We ran HSE06 hybrid DFT on PdCs2C2 (P-3m1) and found that its calculated smallest valence-to-conduction band separation at the same k-point is 2.60 eV and its calculated Eg^SOC is 2.49 eV. When C8H22I6N2 (P-1) is calculated with r2SCAN+rVV10, the calculated smallest valence-to-conduction band separation at the same k-point is 1.68 eV and the calculated Eg^SOC is 1.39 eV. We ran r2SCAN meta-GGA on CaAl2O7B2 (R-3c) and found that its calculated smallest valence-to-conduction band separation at the same k-point is 5.46 eV. Experiment gives In2CdSe4 (pseudocubic, P-42m) a smallest direct gap of 1.72 eV (300 K, optical). Experiment gives In2CdSe4 (α, P-42m) a band gap of 1.55 eV (indirect, photoconductivity). We ran HSE06 hybrid DFT on spinel In2CdSe4 and found that its calculated smallest valence-to-conduction band separation at the same k-point is 1.28 eV and its calculated Eg^SOC is 1.08 eV. When Rh2S3 (Pbcn) is measured, the band gap is 0.8 eV (300 K, thermal activation). When Rh2S3 (orthorhombic, Pbcn) is measured, the band gap is 0.8 eV (thermal gap). We ran HSE06 hybrid DFT on Rh2S3 (R-3c) and found that its calculated smallest valence-to-conduction band separation at the same k-point is 1.43 eV and its calculated Eg^SOC is 1.24 eV. In experiments on SiS2 (orthorhombic, Ibam), the density is 2.04 g/cm³. When HP3-SiS2 is calculated with HSE06 hybrid DFT, the calculated smallest valence-to-conduction band separation at the same k-point is 4.42 eV, the mass density is 2.26 g/cm³ and the energy above the convex hull of competing phases is 55 meV atom⁻¹. We ran HSE06 hybrid DFT on Ti2Ca5N6 (C2/c) and found that its calculated smallest valence-to-conduction band separation at the same k-point is 2.81 eV and its calculated Eg^SOC is 2.79 eV. When AgCuSr2P2 (P-6m2) is calculated with HSE06 hybrid DFT, the calculated smallest valence-to-conduction band separation at the same k-point is 1.08 eV and the calculated Eg^SOC is 0.63 eV. We ran HSE06 hybrid DFT on AuLaO3 (Pbcm) and found that its calculated smallest valence-to-conduction band separation at the same k-point is 3.51 eV and its calculated Eg^SOC is 3.45 eV. When TiCuSrSe3 (Cmcm) is calculated with HSE06 hybrid DFT, the calculated smallest valence-to-conduction band separation at the same k-point is 1.63 eV. We ran HSE06 hybrid DFT on InNa2SbSe4 (P2/m) and found that its calculated smallest valence-to-conduction band separation at the same k-point is 1.72 eV, its calculated Eg^SOC is 0.90 eV and its calculated Eg^dir (with SOC) is 1.67 eV. We ran HSE06 hybrid DFT on PtNaRbF6 (P312) and found that its calculated smallest valence-to-conduction band separation at the same k-point is 5.11 eV, its calculated Eg^SOC is 4.81 eV and its calculated Eg^dir (with SOC) is 4.81 eV. We ran HSE06 hybrid DFT on Pb6CdTeO10 (C2221) and found that its calculated smallest valence-to-conduction band separation at the same k-point is 3.24 eV, its calculated Eg^SOC is 2.93 eV and its calculated Eg^dir (with SOC) is 3.12 eV. When In2Te2S (I41md) is calculated with GW (G₀W₀@r2SCAN), the calculated smallest valence-to-conduction band separation at the same k-point is 2.30 eV, the spectral weight of the quasiparticle peak at the VBM is 0.76, the Z_CBM is 0.79, the calculated Eg^SOC is 2.21 eV and the calculated Eg^dir (with SOC) is 2.21 eV. When InTlNaCl6 (P-31c) is calculated with r2SCAN+rVV10, the calculated smallest valence-to-conduction band separation at the same k-point is 0.48 eV and the calculated Eg^SOC is 0.36 eV. We ran HSE06 hybrid DFT on MnCoLa2O6 (P2_1/c) and found that its calculated smallest valence-to-conduction band separation at the same k-point is 3.04 eV. In the lab, MnBiO3 (C2/c) shows a band gap of 0.9 eV (monoclinic distorted perovskite, powder, soft X-ray emission and absorption). We ran HSE06 hybrid DFT on MnBiO3 (C2/c) and found that its calculated smallest valence-to-conduction band separation at the same k-point is 1.70 eV and its calculated Eg^SOC is 1.63 eV. In experiments on TiHfO4 (orthorhombic, Pbcn), the optical gap is 3.42 eV (film, annealed, indirect allowed transition, XPS Hf:Ti 0.38:0.62, optical absorption). When TiHfO4 (P1) is calculated with HSE06 hybrid DFT, the calculated smallest valence-to-conduction band separation at the same k-point is 4.63 eV, the calculated Eg^SOC is 4.63 eV and the calculated Eg^dir (with SOC) is 4.63 eV. When AuGeTeO6 (C2/c) is calculated with HSE06 hybrid DFT, the calculated smallest valence-to-conduction band separation at the same k-point is 2.12 eV and the calculated Eg^SOC is 2.00 eV. When GaAgTeSe (Cc) is calculated with HSE06 hybrid DFT, the calculated smallest valence-to-conduction band separation at the same k-point is 1.29 eV, the calculated Eg^SOC is 1.17 eV and the calculated Eg^dir (with SOC) is 1.17 eV. When MnPbNa2Br8 (P2/m) is calculated with HSE06 hybrid DFT, the calculated smallest valence-to-conduction band separation at the same k-point is 0.76 eV. When C12H12BF2N3O (P-1) is calculated with HSE06 hybrid DFT, the calculated smallest valence-to-conduction band separation at the same k-point is 3.39 eV and the calculated Eg^SOC is 3.37 eV. When InCeCaCl6 (P-31c) is calculated with HSE06 hybrid DFT, the calculated smallest valence-to-conduction band separation at the same k-point is 4.45 eV. We ran HSE06 hybrid DFT on ZrHfO4 (Pc) and found that its calculated smallest valence-to-conduction band separation at the same k-point is 5.94 eV. We ran r2SCAN+rVV10 on Cs2GeI2Cl4 (I4/mmm) and found that its calculated smallest valence-to-conduction band separation at the same k-point is 0.95 eV and its calculated Eg^SOC is 0.73 eV. When kremersite ((NH4)2FeCl5·H2O) is calculated with HSE06 hybrid DFT, the calculated smallest valence-to-conduction band separation at the same k-point is 3.06 eV. When Al4Sr9Ba3O16F4 (P422) is calculated with HSE06 hybrid DFT, the calculated smallest valence-to-conduction band separation at the same k-point is 6.19 eV and the calculated Eg^SOC is 6.06 eV. We ran HSE06 hybrid DFT on LiUI4Cl2 (C2) and found that its calculated smallest valence-to-conduction band separation at the same k-point is 1.75 eV. When UBi2NaSe6 (R3) is calculated with HSE06 hybrid DFT, the calculated smallest valence-to-conduction band separation at the same k-point is 1.78 eV. When Cu2CdSnTe2S2 (Fmm2) is calculated with HSE06 hybrid DFT, the calculated smallest valence-to-conduction band separation at the same k-point is 0.63 eV, the mass density is 5.46 g/cm³ and the energy above the convex hull of competing phases is 47 meV atom⁻¹. When KN2H6Cl (C2/c) is calculated with HSE06 hybrid DFT, the calculated smallest valence-to-conduction band separation at the same k-point is 6.04 eV and the calculated Eg^SOC is 5.99 eV. When MnH2C6O4S (C2/c) is calculated with HSE06 hybrid DFT, the calculated smallest valence-to-conduction band separation at the same k-point is 3.87 eV.